First-principles data

## WIr4Al5 (P4/mmm)
LDA results
remark: doubtful: it includes the strain energy of another functional's geometry
formation energy: -0.8 eV per atom

## In2HfI4Cl2 (C2/m)
r2SCAN+rVV10 results
formation energy: -1.1 eV per atom

## LuxBi1−xVO4 (x = 0.375) (I4_1/amd, No. 141), configurationally random alloy
r2SCAN results
formation energy: -2.5 eV per atom

## YbKAsS4 (P2_1/m, No. 11)
r2SCAN+rVV10 results
formation energy: -1.2 eV per atom

## Ni7Fe5 (P4/mmm, No. 123)
r2SCAN results
formation energy: -0.1 eV per atom

## Sr2CeThN4 (P2/m)
r2SCAN results
formation energy: -1.5 eV per atom

## Al4ScY3 (Im-3m, No. 229)
TPSS results
remark: doubtful: it includes the strain energy of another functional's geometry
formation energy: -0.4 eV per atom

## AgLa2Si3 (P-6m2, No. 187)
MACE-MPA-0 (machine-learned potential) results
formation energy: -0.6 eV per atom

## Ru3La4 (C2/m, No. 12)
r2SCAN results
formation energy: -0.2 eV per atom

## VN3S2Cl2 (P-1, No. 2)
r2SCAN+rVV10 results
formation energy: -0.4 eV per atom

## Rb3Sb2Br9 (P-3m1, No. 164)
rev-vdW-DF2 results
formation energy: -1.2 eV per atom

## MgIn2SnAs4 (I-42m)
r2SCAN+rVV10 results
formation energy: -0.4 eV per atom

## Rh2NpLi (Fm-3m, No. 225)
r2SCAN results
formation energy: -0.5 eV per atom

## rock-salt EuSe (Fm-3m)
vdW-DF-cx results
formation energy: -2.1 eV per atom
experiment: formation enthalpy = -392.5 kJ/mol, or -2.034 eV/atom

## tetragonal SrC2 (I4/mmm, No. 139)
r2SCAN results
formation energy: -0.1 eV per atom
experiment: formation enthalpy = -0.26 eV/atom (298 K)

## RuNb2B2 (P4/mnc, No. 128)
r2SCAN results
formation energy: -0.7 eV per atom

## Pd2Pr2O5 (P4_2/m, No. 84)
r2SCAN results
formation energy: -2.3 eV per atom

## Tl3RbO5 (Pnma, No. 62)
r2SCAN results
formation energy: -0.9 eV per atom

## Ta2O3F3 (Pm-3m, No. 221)
r2SCAN results
formation energy: -3.2 eV per atom

## CaBa2B2S6 (C2/m, No. 12)
r2SCAN results
formation energy: -1.6 eV per atom

## Rh7Zr4Ge6 (Im-3m, No. 229)
r2SCAN results
formation energy: -0.9 eV per atom

## Cu3VS2Te2 (Cmm2)
r2SCAN results
formation energy: -0.5 eV per atom

## FeNiAl2 (P4/mmm)
RPA@PBEsol results
remark: doubtful: it includes the strain energy of another functional's geometry
formation energy: -0.5 eV per atom
experiment: AlFe0.5Ni0.5 (alloy, Pm-3m): formation enthalpy = -89 kJ/mol (high-temperature direct synthesis calorimetry)

## GaAl2B3N6 (P31m, No. 157)
LDA results
remark: doubtful: it includes the strain energy of another functional's geometry
formation energy: -1.2 eV per atom

## La12Ru6In (Im-3)
r2SCAN results
formation energy: -0.3 eV per atom

## MnCsBr3 (P6_3/mmc, No. 194)
revTPSS results
formation energy: -1.3 eV per atom

## BiCaO3 (C2/c, No. 15)
r2SCAN results
formation energy: -2.0 eV per atom

## Mn5CuCl12 (C2/m, No. 12)
r2SCAN+U+rVV10 results
formation energy: -1.5 eV per atom

## Pb3SrTa2Se9 (P-3m1)
PBEsol results
formation energy: -0.5 eV per atom

## Sn4Te4SeS (P2/m)
vdW-DF2 results
formation energy: -0.2 eV per atom

## La5CoSn (P4/mmm)
PBEsol results
formation energy: -0.3 eV per atom

## Ba4GaCN5 (P2_1/c, No. 14)
r2SCAN results
formation energy: -0.8 eV per atom